First-principles data

| Crystal | Symmetry | System | observed | Functional | Result |
|---|---|---|---|---|---|
| beta′-TaRu | - | - | - | r²SCAN | C11 418 GPa; C12 194 GPa; C13 209 GPa; C33 377 GPa; C44 68.9 GPa; C66 68.9 GPa |
| Th3P4-type La3Se4 | - | - | a = 9.048 Å (diffraction) | HSE06+D3 | a 8.894 Å |
| Ag2MnPbTe4 | I-42m | - | - | WC | V/N 33 Å3/atom |
| Sr8Mg2Zn | C2/m | - | - | r²SCAN | magnitude of the Zn quadrupole coupling constant 6.68 MHz; highest pure quadrupole resonance frequency of zinc 1.78 MHz |
| tetragonal cuprous iodide | - | - | CuI (zincblende, F-43m): band gap 3.1 eV | r2SCAN + spin-orbit coupling | band gap Eg including spin-orbit coupling (r2SCAN) 1.88 eV |
| Co2NiIr | I-4m2 | - | - | r²SCAN | volume-normalised absorption cross-section of a small spherical particle in water over 400–700 nm 10 μm²/μm³; volume-normalised absorption cross-section of a small spherical particle in water over 700–1350 nm 3.5 μm²/μm³ |
| KSrNpBr6 | P-31c | - | - | r2SCAN+U | magnetic moment on the neptunium atom 3.78 μ_B |
| SrCu2O2 | I41/amd | - | a = 5.48, c = 9.82 Å, density 5.51 g/cm³ (single crystal, direct density measurement) | HSE06 | a 5.499 Å; c 9.790 Å; ρ 5.536 g/cm³; mean distance to the closest neighbouring atom 1.962 Å; average distance from Sr to its 6 nearest neighbors 2.649 Å |
| MgCo5Zn7 | Imm2 | - | - | r²SCAN | EFG Vzz (Mg) 0.44 ×10²¹ V/m²; (Vxx − Vyy)/Vzz at the Mg site 0.56; magnitude of the Mg quadrupole coupling constant 2.10 MHz; highest pure quadrupole resonance frequency of magnesium 0.597 MHz |
| orthorhombic Ca2SnO4(101) with a cubic Ca3BiN(110) overlayer | - | - | - | r2SCAN+rVV10 | work of interfacial separation 1.36 J m⁻²; shortest interatomic distance across the interface 2.19 Å; interfacial dipole -0.44 eV |
| La8AuZn2 | P-1 | neutral vacant zinc site, 33-atom cell | - | r²SCAN | mean radial shift ⟨Δr⟩ of the defect's first neighbours (negative if inward) -0.058 Å; largest displacement of a host atom 0.901 Å |
| HfZrO4 (hafnium zirconate) | Pc | strontium–vacancy complex (Sr_Hf–Va_O), an ordered alloy | - | PBE0 | acceptor level (0/-) above Ev 4.61 eV; double acceptor level (-/2-) above Ev 5.18 eV; transition level (2-/4-) above Ev 5.77 eV |
| CeMg2Ag4 | I4/mmm | - | - | r²SCAN | EFG Vzz (Mg) 0.14 ×10²¹ V/m²; (Vxx − Vyy)/Vzz at the Mg site 0.26; magnitude of the Mg quadrupole coupling constant 0.651 MHz; highest pure quadrupole resonance frequency of magnesium 0.193 MHz; EFG Vzz (Ag) 5.98 ×10²¹ V/m²; (Vxx − Vyy)/Vzz at the Ag site 0.15 |
| Ba3Co2RuO9 | Cm | - | - | r2SCAN+U | magnetization M 0.0 μB per atom |
| Mg2AgB3 | Cmcm | - | - | r2SCAN with the coupling to phonons | linear specific heat coefficient at the r2SCAN level 4.89 mJ/(mol K²) |
| SrPa4O10 | I4/mmm | - | - | r²SCAN | EFG Vzz (Sr) -6.24 ×10²¹ V/m²; (Vxx − Vyy)/Vzz at the Sr site 0.00; magnitude of the Sr quadrupole coupling constant 46.0 MHz; highest pure quadrupole resonance frequency of strontium 7.67 MHz |